Computed values

PtMnAsO6 (C2/c, no. 15) by r2SCAN+U -> average on-site harmonic force constant for manganese 199 N/m, average on-site harmonic force constant for platinum 771 N/m, average on-site harmonic force constant for arsenic 468 N/m, average on-site harmonic force constant for oxygen 254 N/m
TlMgRbF4 (I4mm, no. 107) by PBEsol -> Debye temperature from elastic constants 224.9 K
SnInMg2La (Cmcm, no. 63) by r2SCAN -> DOS(EF) (with SOC) 0.34 per eV per atom
BeSrSbH (P3m1, no. 156) by r2SCAN -> E_f -0.7 eV atom⁻¹
B2 ZnEr by r2SCAN -> elastic stiffness C11 104 GPa, elastic stiffness C12 53.9 GPa, elastic stiffness C44 53.2 GPa
SnHf4S9Se (P3m1, no. 156), at a pressure of 4 GPa by r2SCAN+D3(BJ) -> hole eff. mass (directional harmonic avg.) 0.329 m_e
Ga3Pd2RuMg3 (P-62m, no. 189) by r2SCAN -> elastic stiffness C11 175 GPa, elastic stiffness C12 91.1 GPa, elastic stiffness C13 79.6 GPa, elastic stiffness C33 121 GPa, elastic stiffness C44 50.1 GPa
hafnium silicon telluride (P4/nmm, no. 129), electrons in the conduction band by r2SCAN with spin–orbit coupling (remark: The undoped crystal's own electrons and holes change the coefficient by 10 μV/K or more up to 10²¹ per cm³ at 300 K, up to 10²¹ at 600 K and up to 10²¹ at 900 K, and the second set's often at heavier doping and lower temperature too. Those values hang on the overlap, and on giving electrons and holes the same relaxation time. r2SCAN can close a real gap. HSE06 gives these bands no gap) -> Seebeck coefficient (1e+18 cm⁻³ doping, 300 K) -2 μV/K, Seebeck coefficient (1e+19 cm⁻³ doping, 300 K) -2 μV/K, Seebeck coefficient (1e+21 cm⁻³ doping, 300 K) 0 μV/K
post-perovskite magnesium metagermanate (Cmcm, no. 63), +2.25% uniaxial strain parallel to [010] by r2SCAN (remark: without LO-TO splitting) -> top zone-centre optical mode 752 cm⁻¹; vs observed: unstrained MgGeO3 (R-3): highest zone-centre phonon 719 cm⁻¹ (powder, 293 K, Raman spectroscopy)
Co2Li2Na4O5 (P42/mnm, no. 136) by HSE06 -> max. atomic moment 2.33 Bohr magnetons, saturation magnetisation μ_0M_s 0.00 T, energy advantage of parallel spin alignment over the best alternative arrangement -95 meV per magnetic atom
C18H10S4 (P-1, no. 2) by SCC-DFTB+LJ (tight binding) -> computed band gap Eg 1.0 eV
Hf3Sn (Pm-3m) by WC -> volume per atom 21 A^3/atom
ScEr2Li3Se6 (C2/m, no. 12) by r2SCAN (remark: 4f levels left out) -> E_above_hull 4 meV/atom, volumetric mass density 5.50 g/cm3
beta-GaS (P63/mmc), F on S's site by HSE06 -> (0/+) CTL above the VBM 1.30 eV, (0/+) CTL below the CBM 1.03 eV, (-/0) CTL above the VBM 1.44 eV, (-/0) CTL below the CBM 0.89 eV
Nb5Ti (C2/m, no. 12), (010) surface plane by r2SCAN -> electron work function 4.6 eV
Sn2IrSr (P21/m, no. 11), iridium-193 Mössbauer spectra by r2SCAN -> Ir isomer shift δ (vs. Ir metal) 0.13 mm/s
Al2Zn15La2 (R-3m, no. 166) by r2SCAN -> 400–700 nm absorption cross section per volume of a sphere in water in the small-particle limit 8.7 μm²/μm³, 700–1350 nm absorption cross section per volume of a sphere in water in the small-particle limit 3.0 μm²/μm³
Hf3SiO8 (I-42m, no. 121), P_Si center, defect formation energy minimized over growth conditions by r2SCAN with HSE06 band edges (remark: further charges may be stable) -> formation energy with the Fermi level at midgap -0.33 eV
ZrZn2 on α-Ga2O3(0001) by r2SCAN -> γ_int -3.39 J m-2
Ga2Hf2Sc (P4/mbm, no. 127) by r2SCAN -> E_f -0.5 eV atom⁻¹
FeLaC2 (Cc, no. 9) by r2SCAN -> La-site bond length averaged over the 14 nearest neighbours 2.930 Å
CaAsP (Pm, no. 6), temperature: 600 K by r2SCAN -> κ-weighted median phonon group velocity for transport along the least conductive direction 1.9 km s⁻¹, median heat-carrier lifetime in the least thermally conductive direction 6.8 ps
ZnTbCsSe3 (Cmcm, no. 63), excess electron self-trapped as a small polaron by r2SCAN+rVV10 (remark: no self-trapped carrier was found) -> trapping energy E_trap 0.00 eV
CaCd2P2 (P-3m1), electrons by HSE06 with spin–orbit coupling -> highest power factor normalised by the relaxation time at 300 K with a Seebeck coefficient of magnitude no less than 100 microvolts per K 1.7 ×10¹⁰ W/(m K² s), highest power factor normalised by the relaxation time at 600 K with a Seebeck coefficient of magnitude no less than 100 microvolts per K 52 ×10¹⁰ W/(m K² s)
Pt(001) on Ta2O5(100) (B-type pentoxide structure) by r2SCAN+rVV10 with HSE06 band edges -> barrier height ΦBn 1.31 eV; vs observed: Pt on Ta2O5: Schottky barrier for electrons 0.7 eV (film, in Pt/Ta2O5/HfO2-x/Ti memristor stack)
GaSb (110)/SrO (100) stack by r2SCAN+rVV10 -> work of separation per unit area 0.455 J m-2, shortest interfacial contact distance 1.88 Å, interface dipole 1.98 eV
MgHfCoRh (P4mm) by r2SCAN -> B0 124 GPa
MgCuF5 (C2/c, no. 15) by r2SCAN -> mean Cu Bader volume 6.9 Å3, mean Mg Bader volume 4.7 Å3, mean F Bader volume 13.9 Å3
HfBi2CaO6 (R3, no. 146) by WC -> volume per atom 15 A^3/atom
C7H8Br2 (P-1, no. 2) by HSE06 -> computed min. direct gap 2.82 eV, computed Eg^SOC 2.69 eV
β-zinc diphosphide, (001) surface plane, top layer ZnP, then ZnP and P by r2SCAN -> surface relaxation Δz of the outer P atoms (relative to the slab center, outward positive) -0.43 Å, surface relaxation Δz of the outer Zn atoms (relative to the slab center, outward positive) -0.86 Å
In2Ba (Imma, no. 74) by HSE06 with spin–orbit coupling -> undoped Seebeck coefficient at 300 K in the density-of-states scattering model -11 μV/K, undoped Seebeck coefficient at 600 K in the density-of-states scattering model -15 μV/K, undoped Seebeck coefficient at 900 K in the density-of-states scattering model -11 μV/K